Computed values

HSE run on ordered VBr1.5Cl1.5 (P1, #1) finished: calculated E_gap = 2.8 eV
GGA-PBEsol run on YZrZn2 (P4/mmm) finished: N(E) within ~0.4 eV of EF = 0.782 states/eV per atom
r2SCAN+rVV10 run on InSnBr3 (R-3, #148) finished: Br-site Vzz = 17.8 ×10²¹ V/m², EFG asymmetry (Br) = 0.39, magnitude of CQ(Br) = 133 MHz, Br NQR frequency ν_NQR (highest line) = 68.2 MHz
r2SCAN+rVV10 with HSE06 band edges run on R-3m RbPrSe2(10-14) on Pnnm OsSb2(110) (remark: 4f levels left out) finished: ΔEv (RbPrSe2 relative to OsSb2) = -0.87 eV, ΔEc (RbPrSe2 relative to OsSb2) = 0.76 eV
GGA-PBEsol run on MgVRh2 (P4/mmm, #123) finished: N(E) within ~0.2 eV of EF = 0.992 states/eV per atom, average Fermi velocity = 3.303 10⁵ m/s, free-carrier plasma energy averaged over all directions = 5.167 eV, intraband plasma energy for polarisation parallel to the basal plane = 4.614 eV, c-axis Drude plasma frequency = 6.126 eV, ρ0λ averaged over transport directions = 7.399 10⁻¹⁶ Ω m²
r²SCAN run on CsLiSO3·2H2O (Cm, #8) finished: cell volume per atom = 13 Å3/atom [measured: volume 12.84 Å³/atom (diffraction)]
HSE run on BaBe2(BO3)F3 (P6_3, #173) finished: calculated direct gap Eg^dir = 8.23 eV, calculated band gap including spin-orbit coupling = 8.22 eV
r²SCAN run on Zr6AuC4 (Cmcm, #63) finished: ρλ figure of merit along the worst transport axis = 57.4 ×10⁻¹⁶ Ω m²
r²SCAN run on Y3Mg3PdAu2 (P-62m) finished: cell volume per atom = 22 Å3/atom
r2SCAN+U run on Sr2CuNi2GaTe2O12 (P-1, #2) finished: cell volume per atom = 13 Å3/atom
r2SCAN+U run on MgNiF6 (R-3, #148), temp. 600 K finished: size of cubic forces relative to harmonic forces in per cent for classical thermal motion = 23, four-phonon percentage of the total scattering rate of heat-carrying phonons = 19, Wigner coherence term as a percentage of total κL = 11
r2SCAN+rVV10 run on La4NiPt3Sn2 (Cm, #8), (010) in-plane biaxial strain of +2% finished: N(E) within ~0.2 eV of EF = 0.606 states/eV per atom
AM05 run on VCrO2 (R-3m, #166) (remark: not the ground state) finished: magnetic moment per atom = 0.8 μB per atom
HSE run on Y4AgAl3 (I4/mmm, #139) finished: E_f = -0.5 eV per atom
HSE06 with spin–orbit coupling run on Y3O3S (R-3, #148) finished: ni(900 K) = 7.2e+16 cm^-3
r²SCAN run on Ca2Mg3Pt2In (Cm, #8) finished: shear modulus G = 27.1 GPa, Young's modulus E = 70.2 GPa, Poisson ratio = 0.30, calculated density = 6.05 g/cm^3, hydrostatic bulk modulus = 56.6 GPa, Ranganathan–Ostoja-Starzewski anisotropy index = 0.52